{"compound": "tetragonal NaCuTe", "space_group": "P4/nmm", "method": "r2SCAN+rVV10", "total magnetic moment per atom [μB per atom]": 0.00}
{"compound": "L12 TiPd3", "space_group": "Pm-3m", "method": "r2SCAN", "avg. Fermi velocity vF [10⁵ m/s]": 2.680, "direction-averaged ωp [eV]": 2.677, "directionally averaged resistivity–mean free path product [10⁻¹⁶ Ω m²]": 31.20}
{"compound": "triclinic Ge3Br4Cl2", "space_group": "P-1", "method": "r2SCAN+rVV10", "ΔHf [eV per atom]": -0.67}
{"compound": "orthorhombic AgHCl3", "space_group": "Pnma", "method": "r2SCAN", "theoretical density [g/cc]": 3.23, "atomization energy per atom [eV per atom]": 2.34, "density of states at the Fermi level [per eV per atom]": 0.161}
{"compound": "Fe2Co4GaSi", "space_group": "R-3m", "method": "r2SCAN", "theoretical density [g/cc]": 8.28, "energy above the convex hull of competing phases [meV per atom]": -8, "atomization energy per atom [eV per atom]": 4.82, "density of states at the Fermi level [per eV per atom]": 0.16}
{"compound": "trigonal RuIrAgMo", "space_group": "P3m1", "method": "r2SCAN", "softest optical mode frequency at q = 0 (negative if unstable) [1/cm]": 62.94}
{"compound": "Y2NiFeO6", "space_group": "P21/c", "method": "r2SCAN", "theoretical density [g/cc]": 5.93, "atomization energy per atom [eV per atom]": 6.12}
{"compound": "rhombohedral Ge2STe", "space_group": "R3m", "method": "rev-vdW-DF2", "electron band mass [m₀]": 0.34}
{"compound": "Ru2GeTi", "space_group": "P4/mmm", "method": "PBEsol", "remark": "without LO-TO splitting", "highest phonon wavenumber at q = 0 (without LO–TO splitting) [1/cm]": 316}
{"compound": "monoclinic PtNiAl2 (100) surface", "space_group": "P21", "system": "9.5-Å-thick slab", "method": "PBEsol", "E_vac − EF [eV]": 4.61}
{"compound": "CsCl-type KI", "system": "temperature: 300", "method": "PET-OMAD, anharmonic (SCPH) (on a structure that the potential relaxed and DFT didn't)", "lowest static phonon frequency in the supercell at room temperature (SCPH, machine-learned potential) [1/cm]": 15, "lowest static phonon frequency among unit-cell-doubling modes at room temperature from SCPH using a machine-learning interatomic potential [1/cm]": 18, "static frequency of the lowest-lying zone-centre optic mode, provided it is polar, at room temperature by SCPH with a machine-learning interatomic potential [1/cm]": 66, "anharmonicity measure σ^A at room temperature (SCPH, MLIP)": 0.46, "MLIP-based SCPH lattice vibrational free energy at room temperature [meV per atom]": -94.1, "temperature above which the structure is dynamically stable by SCPH with a machine-learning interatomic potential [K]": 0.0}
{"compound": "cubic CaF2", "space_group": "Fm-3m", "method": "PBE", "V/N [A^3/atom]": 14.0, "observed": "volume = 13.59 Å³/atom (298 K, diffraction)"}